Bulk modulus: theory against experiment

LaB6 (Pm-3m). Calculations give 191 GPa with HSE06+D3, 181 GPa with PBE+D3, 180.1 GPa with r²SCAN, 173 GPa with PET-OMat, Reuss's bound at 300 K, on a structure that the potential relaxed and DFT didn't, 183 GPa with HSE, 188.2 GPa with LDA, 176 GPa with optB86b-vdW and 174.6 GPa with GGA-PBE. In the lab it is 164 GPa (CaB6 type) and 163.2 GPa (single crystal, 300 K, derived from measured elastic constants, sound velocity).

cubic Laves phase ZrCr2. Calculations give 187 GPa with rev-vdW-DF2, 205 GPa with LDA, 192.2 GPa with r²SCAN, 191 GPa with PBE+D3, 166.9 GPa with PET-OMAD-S (machine-learned potential), 180 GPa with GGA-PBE, 72.9 GPa with r2SCAN+D3 and 184 GPa with optB88-vdW. In the lab it is 162 GPa (C15).

1T-VSe2 (P-3m1). Calculations give 2.77 GPa with PBE+U, Reuss's bound, as under hydrostatic pressure, 53.1 GPa with LDA, 51.7 GPa with HSE06+D3, 37.6 GPa with vdW-DF-cx, Reuss's bound, as under hydrostatic pressure, 58 GPa with revPBE+D3, 37.1 GPa with rVV10, 35.6 GPa with rVV10, Reuss's bound, as under hydrostatic pressure and 37.2 GPa with GGA-PBEsol. In the lab it is 46.5 GPa (1T trigonal, 300 K, high-pressure powder x-ray diffraction).

delafossite CoPdO2 (R-3m). Calculations give 227 GPa with PBE0, Reuss's bound, as under hydrostatic pressure, 233 GPa with GGA-PBEsol, 213 GPa with revPBE+D3, 229 GPa with r²SCAN, 210 GPa with optB88-vdW, 202 GPa with GGA-PBE, 257 GPa with LDA and 233 GPa with HSE. Measurements give 224 GPa (3-layer polytype, powder, high-pressure XRD to 10 GPa).

monticellite (CaMgSiO4). Calculations give 99.1 GPa with GGA-PBE, 108 GPa with HSE, 108 GPa with PBE0, 107 GPa with GGA-PBEsol, 110 GPa with RPA, on the r2SCAN structure, 118 GPa with LDA, 116 GPa with HSE06+D3 and 111 GPa with r²SCAN. Experiment gives 113.4 GPa (monticellite, 298 K) and 113 GPa (monticellite, single crystal, pressure derivative assumed 4, static compression XRD).

orthorhombic U. Calculations give 131.4 GPa with BEEF-vdW, 170.9 GPa with GGA-PBEsol, 235.1 GPa with MACE-MPA-0 (machine-learned potential), 161 GPa with r²SCAN and 164.4 GPa with PBEsol+SOC. Experiment gives 113 GPa (α, ultrasound velocity) and 121 GPa (polycrystal, 298 K, as cast).

phase III TlNO3. Calculations give 28.6 GPa with r²SCAN. Measurements give 23.5 GPa.

defect chalcopyrite HgGa2S4. Calculations give 36.55 GPa with PET-OMat-S (machine-learned potential), 41.18 GPa with GGA-PBEsol, 44 GPa with r²SCAN, 38.73 GPa with PET-OMAD-S (machine-learned potential), 36.66 GPa with GGA-PBE and 46 GPa with r2SCAN+rVV10. In the lab it is 48.1 GPa (defect chalcopyrite, powder, high-pressure experiment).